Calculated properties

Compound; Space group; Method; Volume per atom [Å³ per atom]; expt.
orthorhombic MgCdSTe; Amm2, no. 38; PBEsol; 23.4; -
zinc-blende ZnSe; -; r²SCAN; 22.8; volume 22.76 Å³/atom (diffraction)
orthorhombic As₂S₂Se; Pnnm, no. 58; PBEsol; 21.9; -
BaEuAl4O8; Imm2; r²SCAN; 13.8; -